Computed values

formula; symmetry; case; theory; result; measured
rhombohedral Cr3VTa2; #166; -; DFT-r2SCAN; "elastic constant C11 392 GPa; elastic constant C12 188 GPa; elastic constant C13 171 GPa; elastic constant C33 388 GPa; elastic constant C44 90.9 GPa; elastic constant C14 2.7 GPa"; -
monoclinic AlIr; #6; -; DFT-r2SCAN; atomic volume 14.2 Å³ per atom; -
hexagonal WC; -; -; rVV10; atomic volume 10.8 Å³ per atom; volume 10.32 Å³/atom (diffraction)
Pt2Cu; I4/mmm; -; EAM (force field); lowest q = 0 optical phonon frequency ν_opt (minus sign if imaginary) 95.25 cm⁻¹; -
triclinic PtTi3S4Se2Te2; #1; -; rVV10; lowest q = 0 optical phonon frequency ν_opt (minus sign if imaginary) 49.76 cm⁻¹; -
triclinic ThLaCaB3N6; #2; -; DFT-HSE06; computed electronic band gap 3.33 eV; -
L12 Al3Ti; -; inner-shell 2p electrons of Al atoms, reference: aluminium, in space group 225; DFT-r2SCAN; "Fermi-level-referenced binding energy (BE) 72.57 eV; chemical shift of the core level -0.13 eV; initial-state core-level shift -0.28 eV; screening contribution to the core-level shift 0.16 eV"; -
NiMn2N2; I4/mmm; -; DFT-r2SCAN; "Ni-3d N(EF) per eV per Ni atom 0.55; Mn-3d N(EF) per eV per Mn atom 0.16; N-2p N(EF) per eV per N atom 0.086"; -
alpha-Ti; #194; -; DFT-PBEsol; lowest q = 0 optical phonon frequency ν_opt (minus sign if imaginary) 126.5 cm⁻¹; -
orthorhombic Ba2Sb2O7; #74; at 300 K; DFT-r2SCAN; "heat-carrier mean free path (median) 14 nm; median velocity of the phonons responsible for heat conduction 2.4 km s⁻¹; median heat-carrier lifetime 5.4 ps"; -
Y12Co6Pb; Im-3; -; r2SCAN with spin–orbit coupling; "Y orbital moment for magnetization along the a axis -0.004 μB; Co orbital moment for magnetization along the a axis 0.044 μB"; -
monoclinic Fe4(C2O4)(PO4)2·2H2O; #14; -; r2SCAN+U+rVV10; "electric field gradient (EFG) Vzz at carbon nuclei 3.76 ×10²¹ V/m²; asymmetry parameter η of the C EFG tensor 0.38; electric field gradient (EFG) Vzz at phosphorus nuclei 1.98 ×10²¹ V/m²; asymmetry parameter η of the P EFG tensor 0.85"; -